Calculated properties

Crystal; Space group; System; Theory; Remark; Result; experiment
Rb2Ni3O4; #166; -; r²SCAN; -; magnetization M 0.00 μB per atom; -
Sn2TeO7; C2221; -; r2SCAN+rVV10; -; atomic volume 11.6 Å^3/atom; -
ScBeSiAs; #129; -; r²SCAN; -; atomic volume 15.7 Å^3/atom; -
LiI; Fm-3m; -2% uniaxial strain along [001]; PBE0; -; calculated band gap 5.94 eV; unstrained LiI (rock salt, Fm-3m): band gap 6.1 eV (mostly low-temperature values)
TiSiC2; #156; -; GGA-PBEsol; -; "C13 135.8 GPa; C33 191.9 GPa; C44 70.91 GPa; ν_H 0.311; isotropic aggregate V_P 8.867 km s⁻¹; v_t (polycrystal) 4.646 km s⁻¹"; -
NaLiMnO3; #12; -; r²SCAN; -; calculated direct gap E_g^dir 2.79 eV; -
InB3P4; #121; -; GGA-PBEsol; -; "ρ_calc 3.933 g/cm^3; avg. NN distance r_NN 2.047 angstrom; a-axis lattice constant 4.878 angstrom; c 9.621 angstrom; average nearest-neighbor distance at the 4-coordinate B site 2.023 angstrom"; -
TlPO3; #114; -; r2SCAN+rVV10; -; incompressibility 34 GPa; -
LiCaOsH6; #119; -; r²SCAN; the magnetic order is undecided; "largest local moment 0.36 μ_B; magnetisation μ_0M 0.00 T; magnetic energy difference ΔE = E_other − E_FM (lowest-energy other order) 0.0 meV per magnetic atom"; -
Li4SeS; R-3m; 2 + 2 superlattice; PET-OMat-S (machine-learned potential); -; formation energy -1.31 eV per atom; -
γ-TiAl; -; under an applied pressure of 6 GPa; r²SCAN; -; "basal-plane ρλ 8.217 10⁻¹⁶ Ω m²; out-of-plane (c-axis) ρλ product 10.39 10⁻¹⁶ Ω m²"; -
Ca2Ag3Pb; #187; -; r²SCAN; -; atomic volume 24.4 Å^3/atom; -
GdCrO3; #62; -; GGA-PBE; -; "ρ_calc 7.55 g/cm^3; energy relative to competing phases -38 meV per atom; cohesive energy 6.19 eV per atom"; density 7.662 g/cm³ (perovskite, from unit-cell volume)
InOI; Pca21; -; vdW-DF3-opt2; -; "ρ_calc 5.14 g/cm^3; energy relative to competing phases 123 meV per atom"; -
chlorosodalite (Na4Al3Si3O12Cl); -; -; r²SCAN; -; atomic volume 15.2 Å^3/atom; volume 15.25 Å³/atom (diffraction)
VMnB; Cmcm; -; GGA-PBE; -; incompressibility 250 GPa; -
GaP doped to 10^17 cm⁻³ with zinc and grown at 1000 °C with the anion chemical potential a fraction 0.75 of the way from the anion-poor to the anion-rich limit; -; -; VASP (PBEsol); -; "log10 of the p-type carrier density in 1/cm³ 16.97; log₁₀ of the charge carried by compensating defects in e per cm³ 15.02; log10 dopant solubility [cm^-3] 20.28; supersaturation of the dopant -1.28 eV"; -
YScAlN3; P3m1; -; GGA-PBE; -; "lowest zone-centre optic mode frequency (negative when imaginary) 140.1 1/cm; mean clamped-ion dielectric constant 9.266"; -
Pd2ZnH2; #139; -; r²SCAN; -; atomic volume 9.8 Å^3/atom; -
CaMg2As2; #164; ε_biax = +1.5% in the (0001) plane, all other strains zero; GLLB-SC; -; calculated lowest direct bandgap 2.833 eV; -
ScBr2O4(ClO2); #5; -; r²SCAN; -; atomic volume 18.0 Å^3/atom; -
CeRuB4; #65; -; r²SCAN; -; "ρ_calc 7.49 g/cm^3; energy relative to competing phases -4 meV per atom; cohesive energy 6.47 eV per atom; density of states at the Fermi level 0.44 per eV per atom"; -
BaCrH3; #221; -; r²SCAN; -; magnetization M 0.92 μB per atom; -
C15 CaPd2; #227; -; GGA-PBEsol; -; "ρ_calc 7.631 g/cm^3; avg. NN distance r_NN 2.844 angstrom; a-axis lattice constant 7.607 angstrom; average nearest-neighbor distance at the 6-coordinate Pd site 2.690 angstrom"; a = 7.665 Å (C15 Cu2Mg type)